Calculations on tetragonal strontium phosphide (Sr3P2) [I-42d] with r2SCAN+rVV10 yield a compression modulus of 38 GPa. Calculations on tetragonal La10Ge4N3 [I4/mmm] with DFT-r2SCAN yield a compression modulus of 69 GPa. Calculations on Al2S2Se [I41md] with PET-OMAD-S (machine-learned potential) yield a compression modulus of 29 GPa. With DFT-r2SCAN, we obtain for orthorhombic SrB4Se7 [Pmn2_1] a compression modulus of 55 GPa. Calculations on tetragonal barium nickel oxide (Ba2NiO4) [I4/mmm] with r2SCAN+U yield a compression modulus of 94 GPa. Calculations on trigonal strontium nickel hydride (Sr3Ni2H9) [P-3m1] with DFT-r2SCAN yield a compression modulus of 60 GPa. Calculations on rhombohedral sodium indium sulfide (NaInS2) [R-3m] with DFT-r2SCAN yield a compression modulus of 53 GPa. Calculations on monoclinic copper molybdenum oxide (Cu3Mo2O10) [P2_1/c] with r2SCAN+U yield a compression modulus of 36 GPa. Calculations on triclinic BaS2O7 [P-1] with DFT-r2SCAN yield a compression modulus of 17 GPa. With rVV10, we obtain for C6H18B3Cl6N3Ge3 [R3c] a compression modulus of 13 GPa. With DFT-r2SCAN, we obtain for YZnSi [P63/mmc] a compression modulus of 92 GPa. Calculations on monoclinic aluminum tungsten nitride (AlWN3) [P2_1/m] with DFT-r2SCAN yield a compression modulus of 61 GPa. Calculations on hexagonal La2O3 with DFT-r2SCAN yield a compression modulus of 122 GPa. In experiments on it, the bulk modulus is 102 GPa (powder, high-pressure X-ray diffraction). Calculations on rhombohedral HfGeBr6 [R3] with DFT-r2SCAN yield a compression modulus of 10 GPa. Calculations on tetragonal lanthanum palladium gallium phosphide (La2Pd4GaP3) [P-4m2] with DFT-r2SCAN yield a compression modulus of 126 GPa. With DFT-PBEsol, we obtain for orthorhombic yttrium lanthanum silicide (YLaSi2) [Amm2] a compression modulus of 82 GPa.